Q: What does HSE06 give for PdPt5Fe2 (I4/mmm) (remark: not the ground state)?
A: The volume is 14.7 Å³/atom.

Task: estimate the r2SCAN result for ordered Hf0.75Ti0.25O2 (Pmmm) (at 4.5 GPa).
Answer: volume 10.1 Å³/atom

As measured, GaP (F-43m) has a volume of 20.24 Å³/atom (diffraction).
Task: estimate the HSE06+D3 result for cubic gallium monophosphide.
Answer: volume 19.7 Å³/atom

Task: estimate the r2SCAN+rVV10 result for C12H18CuN4O4 (P21).
Answer: volume 8.4 Å³/atom

Q: What does r2SCAN+rVV10 give for Rb3Np3VS8 (R-3m)?
A: The volume is 28.1 Å³/atom.

Q: What does GFN1-xTB (tight binding) give for ordered Ge0.5Si0.5C (R3m) (at 4.5 GPa)?
A: The volume is 12.2 Å³/atom.

Q: What does r2SCAN give for TaRhPt2 (I4/mmm)?
A: The volume is 15.2 Å³/atom.

Q: What does SOGGA give for hafnium lead carbide MAX phase?
A: The volume is 17.4 Å³/atom.